U's electron affinity is 0.31 eV.